[DFT-r2SCAN] TaSmN₂ in Pnma: bulk modulus K = 227 GPa
[DFT-r2SCAN] Al₂Pd₄TiSc in P4/mmm: bulk modulus K = 155 GPa
[r2SCAN+rVV10] C12H12BF2N3O in P-1: bulk modulus K = 14 GPa
[DFT-r2SCAN] Al₄CuLa in Cmcm: bulk modulus K = 83 GPa
[DFT-r2SCAN] CuAl2-type Ta2Ni in I4/mcm: bulk modulus K = 232 GPa
[DFT-r2SCAN] CaSiN₂ in Pna2₁: bulk modulus K = 143 GPa
[DFT-r2SCAN] WHfN₂ in Pnma: bulk modulus K = 320 GPa
[DFT-r2SCAN] Sr2Ag3Sn in Pmc21: bulk modulus K = 45 GPa
[DFT-r2SCAN] AgBiO3 in R-3: bulk modulus K = 90 GPa
[DFT-r2SCAN] Ca₂OTe in P4/nmm: bulk modulus K = 57 GPa
[DFT-PBEsol] ZrRhAl5 in P4/mmm: bulk modulus K = 121 GPa
[r2SCAN+rVV10] CuSO₃ in C2/m: bulk modulus K = 32 GPa
[PET-OMat-S (machine-learned potential)] ZnHg₃STe₃ in R3m: bulk modulus K = 38 GPa
[r2SCAN+rVV10] CaLaAu2Sb2 in P63/mmc: bulk modulus K = 67 GPa
[r2SCAN+rVV10] Y6BiAs2Te3 in C2/m: bulk modulus K = 69 GPa
[DFT-r2SCAN] gamma-BiB₃O₆ in P2₁/c: bulk modulus K = 145 GPa; vs observed: BiB3O6 (C2): bulk modulus 38 GPa (high-pressure powder XRD)